Simulation summary

Calculations on RaNbF6 (C2/m) with r2SCAN shifted to the HSE06 gap yield a principal index of refraction at λ = 589 nm with vibration direction 36° from c of 1.57, a refractive index along the b axis at 589 nm of 1.58 and a refractive index at 589 nm in a direction 47° from the a axis of 1.60. Calculations on ordered Mg0.5Zn0.5O (P3m1) with DFT-r2SCAN yield a centre wavenumber of the strongest Raman band of 135 cm^-1, an area % of the strongest Raman peak of 31, a Raman efficiency (strongest line) of 17 ×10⁻⁹ per cm per sr, a Raman scattering efficiency integrated over the whole spectrum of 53 ×10⁻⁹ per cm per sr and a Tr(ε∞)/3 of 3.44. Calculations on Ti6IrBi (Pm-3) with PET-OMat-S (machine-learned potential) yield a lowest Γ-point phonon frequency excluding acoustic modes (imaginary reported as negative) of 97.46 cm^-1. Calculations on Zr (zirconium) (P63/mmc) with DFT-r2SCAN yield an unscreened Drude plasma frequency ħω_p of 4.75 eV, a minimum unscreened plasma energy over polarizations of 4.01 eV, a ħω of the lowest plasmon of 7.97 eV, a plasmonic FOM (−Re ε/Im ε) at 633 nm of 0.19, a total solar absorptance of an opaque surface of 36 % and a daylight transmission at 10 nm thickness of 23 %. Calculations on Nb2Co2InSb (I-42d) with DFT-r2SCAN yield an average Bader charge of Nb of 1.13 e, an average Bader charge of Co of -0.94 e, an average Bader charge of In of -0.08 e and an average Bader charge of Sb of -0.30 e. With DFT-r2SCAN, we obtain for Ca2GdRuO6 (Pc) a per-atom electron population of the occupied O(2p) states of 5.0 and an O 2p-band center vs. VBM (occupied states) of -2.50 eV. With DFT-r2SCAN, we obtain for LaPuCd2Sb2O2 (P4mm) a ΔHf of -1.77 eV atom⁻¹. Calculations on rock-salt YN (Fm-3m) with DFT-r2SCAN yield a mass per unit volume of 5.823 g/cm3, a ⟨dNN⟩ of 2.448 Å, an a-axis lattice constant of 4.896 Å and a mean interatomic distance between yttrium and its 6 nearest neighbouring atoms of 2.448 Å. In experiments on it, the density is 5.887 g/cm³ (X-ray) and a = 4.894 Å (powder). With DFT-HSE06, we obtain for TaNb2Ge2 (P4/mbm) a calculated Eg of 0.00 eV. With DFT-r2SCAN, we obtain for crystalline NbTaC2 on a-ZrO2, interfacial oxygen 7 nm⁻² (remark: a learned potential made the glass) a vacuum WF of the gate electrode with the dielectric removed of 5.491 eV. With r2SCAN+rVV10, we obtain for amorphous In32Zn30Zr23Hf15 oxide (remark: a learned potential made the glass) a harmonic cV at 500 K of 0.447 J g⁻¹ K⁻¹ and a harmonic cV at 600 K of 0.459 J g⁻¹ K⁻¹. Calculations on double perovskite bismuth nickel manganese oxide (P21/c) with r2SCAN+U yield a hole effective mass at 19° from the normal to the ab plane of 1.1 m_0, a mh* along b of 1.4 m_0 and a mh* (19° from a) of 2.8 m_0. With r2SCAN+D3, we obtain for schafarzikite (FeSb2O4) (remark: D3 may have made this false) a spin moment per Fe atom of 3.41 μ_B. Experimentally, it has an ordered moment of 3.8 μB (for Fe, 4.2 K, neutron powder diffraction). Calculations on a Mg(i) center in corundum-type Mg4Ta2O9 (P-3c1) with DFT-HSE06 (remark: further charges may be stable) yield an emission bandwidth at 300 K for hole capture by a center of charge +1 of 0.76 eV. Calculations on ordered Mg0.2Hg0.8Te (P3m1) with DFT-HSE06 yield a calculated minimum direct band gap of 0.29 eV and a calculated band gap with SOC of 0.00 eV. With DFT-r2SCAN, we obtain for Mg6PdAg2 (P-3m1) a stiffness matrix element C11 of 115 GPa, a stiffness matrix element C12 of 44.2 GPa, a stiffness matrix element C13 of 24.6 GPa, a stiffness matrix element C33 of 126 GPa, a stiffness matrix element C44 of 23.9 GPa and a stiffness matrix element C14 of -16.4 GPa. With r2SCAN+rVV10, we obtain for tetragonal CsAuI3 perovskite a shear modulus of elasticity of 7.2 GPa, a Young's modulus (Y) of 18.9 GPa, a Poisson's ratio σ of 0.31, a mass per unit volume of 5.83 g/cm3, a modulus of hydrostatic compression of 16.5 GPa and an A^U of 1.7. With DFT-HSE06, we obtain for Rh substituting for Cu in CuInTe2 (I-42d) (1 in 8) (remark: doubtful: it includes the strain energy of another functional's geometry) an energy of substitution of 1.42 eV. Calculations on Ce2O(PO4)2 (Cmce) with r2SCAN shifted to the HSE06 gap yield a long-wavelength index of refraction of 1.85, an optical dielectric constant of 3.43, an index of refraction n for 589 nm light of 1.93, a long-wavelength birefringence of 0.187, a Δn at 589 nm of 0.213 and a νd of 14. With r2SCAN+rVV10, we obtain for Bi4SiSe7 (P-3m1) (remark: has imaginary modes) a min. phonon freq. (imag. as negative) of -101 cm^-1, a highest lattice vibrational frequency of 248 cm^-1 and a maximum longitudinal phonon frequency at the Gamma point of 248 cm^-1. Calculations on Y4BiO4I (Cmmm) with DFT-r2SCAN yield a mass per unit volume of 6.34 g/cm3, an E_hull (compound itself excluded from the hull) of 12 meV atom⁻¹ and a cohesion energy of 6.19 eV atom⁻¹. With DFT-r2SCAN, we obtain for Rb2GdIrO6 (Fm-3m) a σ_abs/V for a small spherical nanoparticle in water at λ = 400–700 nm of 33 μm²/μm³ and a σ_abs/V for a small spherical nanoparticle in water at λ = 700–1350 nm of 6.8 μm²/μm³. With DFT-r2SCAN, we obtain for Fe3S4 (C2/m) a ΔHf of -0.41 eV atom⁻¹. With r2SCAN with spin–orbit coupling, we obtain for electrons in forsterite (Mg2SiO4) (Pnma) a thermopower S with 1e+18 carriers/cm³ at 900 K of -528 μV/K, a thermopower S with 1e+19 carriers/cm³ at 900 K of -332 μV/K and a thermopower S with 1e+20 carriers/cm³ at 900 K of -152 μV/K.